Calculated properties

Calculations on MnNi3Ga2 (space group P4/mmm) with r2SCAN meta-GGA yield a Mn 3d orbital occupancy per atom of 5.6, a DOS-weighted average of E − EF over occupied Mn 3d states of -2.96 eV, a Ni 3d orbital occupancy per atom of 8.9, a DOS-weighted average of E − EF over occupied Ni 3d states of -2.27 eV, a Ga 4s orbital occupancy per atom of 1.1 and a DOS-weighted average of E − EF over occupied Ga 4s states of -7.76 eV.

Calculations on La2FeSi2 (space group C2/m) with r2SCAN meta-GGA yield a stiffness matrix element C11 of 92.2 GPa, a stiffness matrix element C12 of 45.1 GPa, a stiffness matrix element C13 of 35.1 GPa, a stiffness matrix element C22 of 127 GPa, a stiffness matrix element C23 of 30.2 GPa and a stiffness matrix element C33 of 131 GPa.

Calculations on NaNi4(CO3)3(OH)3·3H2O (space group P63) with r2SCAN+U+rVV10 yield a Vzz at the Na nucleus of -0.47 ×10²¹ V/m², a Na quadrupolar asymmetry parameter ηQ of 0.00, a magnitude of e²qQ/h at the Na site of 1.19 MHz, a highest Na NQR frequency of 0.596 MHz, a Vzz at the C nucleus of 2.79 ×10²¹ V/m² and a C quadrupolar asymmetry parameter ηQ of 0.18.

With r2SCAN meta-GGA, we obtain for Y2ScRhGa3Sn2 (space group Amm2) (remark: metallic, and in good metals electrons carry most of the heat) a ratio of bulk modulus to shear modulus of 1.69, a P-wave velocity VP of 4.59 km/s, a transverse speed of sound of 2.64 km/s, a mean acoustic wave velocity of 2.93 km/s, a Debye temperature TD of 316 K and a minimum lattice thermal conductivity κ_min of 0.72 W/(m K).

Calculations on Ba2Ir2RhAuB4 (space group C222) with PBEsol+DMFT yield a long-time d-shell moment in the paramagnet (maximum over sites) of 0.027 μ_B, a maximum instantaneous local moment of a d shell of 1.230 μ_B and a QP mass enhancement of 1.005.

With r2SCAN meta-GGA, we obtain for La3RhSi3 (space group C2/m) a highest spin moment in any atom-centred sphere of 0.15 μ_B.

Calculations on electrons in hexagonal BaTiS3 (space group P63/mmc) with HSE06+SOC yield a (PF/τ)_max (300 K, abs(S) ≥ 100 μV/K) of 1.6 ×10¹⁰ W/(m K² s) and a (PF/τ)_max (600 K, abs(S) ≥ 100 μV/K) of 8.2 ×10¹⁰ W/(m K² s).

Calculations on a Pnma LaYO3(100)/Fm-3m PbS(110) junction with r2SCAN+rVV10 yield a work per unit area to separate the interface into two free surfaces of 1.06 J m-2, a minimum interfacial distance of 2.30 Å and an interfacial dipole energy of -0.57 eV.

With r2SCAN meta-GGA, we obtain for BaV10S16 (space group P-1) a mean Bader basin volume V_Bader of Ba of 27.1 Å3, a mean Bader basin volume V_Bader of V of 9.5 Å3 and a mean Bader basin volume V_Bader of S of 23.6 Å3.

With r2SCAN meta-GGA, we obtain for magnesium monosulfide (MgS) (space group R3m) a largest longitudinal component of the piezoelectric stress tensor in any direction of 0.43 C/m², a maximum longitudinal piezoelectric strain coefficient of 7.1 pC/N, a largest shear piezoelectric strain coefficient of 10.8 pC/N, a hydrostatic charge coefficient dh (absolute value) of 0.3 pC/N, a maximum longitudinal piezoelectric voltage coefficient g33* of 117 mV m/N and a (k_t²)_max of 3.2 %.

With revPBE+D3, we obtain for KNb3O8 (space group Cmcm) (remark: the highest polar mode's) a zone-center TO phonon frequency of 972 cm^-1.

With r2SCAN meta-GGA, we obtain for Y2RhGa8 (space group P4/mmm) a N(EF) of 0.34 per eV per atom.

Calculations on In3BPSb3 (space group R3m) with r2SCAN meta-GGA (remark: without LO-TO splitting) yield a highest phonon wavenumber at q = 0 (without LO–TO splitting) of 527 cm^-1.

Calculations on the (001) surface plane of BaMg4Zn (space group Pmma) (terminated by Ba over 2 Mg) with r2SCAN meta-GGA yield a displacement of surface barium atoms away from the middle of the slab of -0.04 Å.

With r2SCAN+rVV10, we obtain for K2TeSe4 (space group C2/m) a closest Se–Se contact distance of 2.39 Å, a dNN(Te–Se) of 2.83 Å and a dNN(K–Se) of 3.34 Å.

Calculations on zinc gallium telluride (ZnGa2Te4) (space group P-42m) with r2SCAN+rVV10 shifted to the HSE06 gap yield a long-wavelength refractive index of 3.00, an ε∞ of 9.01, a refractive index at 589 nm of 3.48, a zero-frequency electronic birefringence Δn(0) of 0.042, a birefringence (λ = 589 nm) of 0.043 and an E_onset (direct absorption, α = 1/μm) of 1.59 eV.

Calculations on Na2C3O2 (space group C2/c) with r2SCAN meta-GGA yield a stiffness matrix element C46 of 2.8 GPa.

Calculations on Rh5Ga2As (space group Pbam) with r2SCAN meta-GGA yield a calculated energy gap of 0.00 eV.

With r2SCAN meta-GGA, we obtain for Mg2ZrRh3 (space group P-3m1) a ratio of bulk modulus to shear modulus of 2.13, a P-wave velocity VP of 5.54 km/s, a transverse speed of sound of 2.97 km/s, a mean acoustic wave velocity of 3.32 km/s, a Debye temperature TD of 395 K and a minimum lattice thermal conductivity κ_min of 1.0 W/(m K).

With GGA-PBEsol, we obtain for bixbyite indium sesquioxide ((111) plane strained biaxially by +3%, remaining dimensions unchanged) (remark: doubtful) a static dielectric constant ε0 of 13.2.

When TiCl3 (C2/c) is measured, the volume is 23.45 Å³/atom (diffraction). With r2SCAN+U+rVV10, we obtain for titanous chloride (TiCl3) (space group C2/c) a volume of 24.1 Å³/atom.

Calculations on Fe15Ir (space group Pm-3m) with r2SCAN meta-GGA yield a magnetic moment per atom of 2.56 μB per atom.

Calculations on Ag3TaSSe3 (space group R3m) (-0.75% biaxial strain parallel to (0001)) with r2SCAN meta-GGA (remark: without LO-TO splitting) yield a highest phonon wavenumber at q = 0 (without LO–TO splitting) of 384 cm^-1.

With r2SCAN+D3(BJ), we obtain for C12H24MnN6O2S4 (space group P21/c) (at a pressure of 2 GPa) a first-shell S bond distance (max.) of 1.629 Å and a relative volume change of -9.566 %.